DFT results

At the r²SCAN level, rhombohedral LuTiO₃ (No. 148) shows a calculated density of 7.48 g/cm³, an energy above the lowest-energy combination of other phases of 101 meV atom⁻¹ and a cohesive energy Ec of 6.93 eV atom⁻¹.
Experimentally, FeAlF5 (Immm) has a volume of 11.71 Å³/atom (diffraction). At the r²SCAN level, orthorhombic FeAlF₅ (No. 71) shows an average volume per atom of 12 Å³/atom.
According to r²SCAN, orthorhombic SrSbF₅ (No. 57) (T/K = 300) has a phonon frequency below which 50% of the heat is carried of 40 cm⁻¹ and a phonon frequency below which 90% of the heat is carried of 282 cm⁻¹.
Experiment gives YVO4 (I41/amd) a band gap of 3.8 eV. At the HSE level, scheelite-type yttrium orthovanadate shows a theoretical bandgap of 4.4 eV.
According to r²SCAN, hexagonal NaSm₃GeS₇ (No. 173) has a square root of the c-axis mean-square displacement (MSD) of S at 298 K of 0.090 angstrom and an rms thermal displacement of S atoms normal to the c axis at 298 K of 0.088 angstrom.
According to r2SCAN+rVV10, Al2P2Se6 (R3) has an E above hull of 86 meV atom⁻¹, a cohesive energy Ec of 3.54 eV atom⁻¹ and a calculated density of 4.30 g/cm³.
At the r²SCAN level, Sc3TaNb2C6 (C2/m) shows a shear modulus of 180 GPa, a Young's modulus of elasticity of 430 GPa, a Poisson's coefficient ν of 0.20, a calculated density of 6.76 g/cm³, an inverse volume compressibility of 238 GPa and a universal anisotropy index A^U of 0.03.
According to r²SCAN, monoclinic SrAu₂Sn₂ (No. 11) has an elastic tensor component C11 of 82.7 GPa, an elastic tensor component C12 of 51.7 GPa, an elastic tensor component C13 of 70.9 GPa, an elastic tensor component C22 of 89.6 GPa, an elastic tensor component C23 of 59.9 GPa and an elastic tensor component C33 of 98.1 GPa.
According to HSE, a lanthanum atom occupying a mercury lattice site in orthorhombic HgCdS₂ (No. 33) has a (+/0) charge transition level above the VBM of 1.32 eV and a donor ionization energy (+/0) of 0.00 eV.
At the HSE06+SOC level, a ZnO/MgZnO (Mg content 31.25%) heterostructure on a (0001) Mg₀.₁₈₇₅Zn₀.₈₁₂₅O substrate shows a CBO (second layer − the first layer) of 0.411 eV, a theoretical band gap of the first layer of 2.472 eV and a theoretical band gap of the second layer of 3.148 eV.
At the r2SCAN+rVV10 level, CsDyS2 (P63/mmc) shows an in-plane electron effective mass m*ab of 0.47 m_0 and a me* along c of 0.55 m_0.
At the WC level, WMoRhCu (Pmmm) (on the lattice of WMoRhPt) shows an electronic DOS in a window of about ±0.2 eV centered on the Fermi energy of 1.014 states/eV per atom and an average vF of 3.402 10⁵ m/s.
At the r2SCAN+rVV10 level, monoclinic RaP₃ (No. 14) shows a minimum P–P interatomic distance of 2.18 angstrom and a nearest-neighbour bond length d(Ra–P) of 3.35 angstrom.
According to r2SCAN+U, Tl2Cu3RuF12 (C2/m) has an avg. Bader vol. (Tl) of 33.9 Å3, an avg. Bader vol. (Cu) of 9.0 Å3, an avg. Bader vol. (Ru) of 10.6 Å3 and an avg. Bader vol. (F) of 14.5 Å3.
At the HSE level, Cu2AlSe2S (P-3m1) (no spin) shows a ΔHf of -0.5 eV atom⁻¹.
According to the study of doping limits (r2SCAN, against HSE06's band edges), hexagonal CaWN₂ (No. 194) has a p-type doping limit above the VBM of -2.66 eV and an n-type pinning energy below the CBM of 0.84 eV.
At the r2SCAN+rVV10 level, TiH₂(101) deposited on PtSe₂(0001) shows a separation work of 0.84 J/m², a shortest interatomic distance across the interface of 2.43 angstrom and a Φ(film) − Φ(substrate) of -0.79 eV.
At the r2SCAN+rVV10 level, monoclinic Ba₆IrIn (No. 12) shows a D(EF) with spin-orbit interaction of 0.83 per eV per atom.
At the r2SCAN+rVV10 with HSE06 band edges level, a RbMnF₃(110)/cubic ZrO₂(110) junction shows a VBO (film − the substrate) of 0.902 eV and a CBO (film − the substrate) of 1.39 eV.
At the r²SCAN level, cubic NaBa₄Sb₃O₁₂ (No. 229) shows an ε_elec from r2SCAN of 3.98.
At the r2SCAN+rVV10 level, the (11-20) surface of CdGa4Sb4S (R3m) (ending in CdGa4Sb4S over CdGa4Sb4S, from the bulk band edges) shows a surface EA of 4.3 eV.
According to r2SCAN+rVV10, orthorhombic SrAu₂SiSe₄ (No. 23) (remark: has imaginary modes) has a most negative vibrational frequency of the lattice of -9 cm⁻¹, a maximum phonon frequency of 428 cm⁻¹ and a zone-center wavenumber νLO of the highest longitudinal mode of 420 cm⁻¹.
According to HSE, the (101) surface of InAlSb2 (I-42d) (ending in half a plane of Sb over In, from the bulk band edges) has a surface EA of 3.5 eV.
According to PBEsol+SOC, ScRhIrSi2 (I-4m2) has a maximum phonon energy of 67 meV.
At the HSEsol level, L10 titanium aluminide shows an electronic DOS in a window of about ±0.2 eV centered on the Fermi energy of 0.550 states/eV per atom and an average vF of 5.459 10⁵ m/s.
At the r2SCAN on a learned potential's paths level, v(Zr) migration in alpha-zirconium (No. 194) (path: the easiest that leads in all three directions) shows a migration barrier Em for 3D percolation of 0.79 eV.
At the PET-OMat-S (machine-learned potential) level, monoclinic Ag₃Cu₅ (No. 10) shows an average volume per atom of 14 Å³/atom.
At the r²SCAN level, hexagonal Ni₆Ge₂P (No. 189) shows a ΔHf of -0.4 eV atom⁻¹.
At the r²SCAN level, rhombohedral Sc₄Rh₃Pd (No. 166) shows a reflectance dip wavelength of 430 nm and a reflectance at the dip minimum of 28 %.
According to rVV10, W2O2ClF5 (C2/m) (remark: doubtful: the cell and its end members may not have kept one structure) has a mixing energy relative to WOF₃ and WOCl₃ in the Cmcm structure of 51.21 meV atom⁻¹.
According to r2SCAN+SOC, p-type conduction in spinel magnesium gallate has a thermoelectric power (TEP) at 600 K with doping of 1e+18 per cubic centimetre of 895 μV/K, a thermoelectric power (TEP) at 600 K with doping of 1e+19 per cubic centimetre of 697 μV/K, a thermoelectric power (TEP) at 600 K with doping of 1e+20 per cubic centimetre of 498 μV/K and a thermoelectric power (TEP) at 600 K with doping of 1e+21 per cubic centimetre of 302 μV/K.
According to a hydrogen-like model (on r2SCAN+rVV10's band mass), B on C's site in Sc4C3 (I-43d) (remark: a hydrogen-like estimate) has a DD-RSH-CAM acceptor ionisation energy of the defect, measured from the valence band edge of 0.00 eV and a deepest defect level from the nearest band edge (DD-RSH-CAM) of 0.00 eV.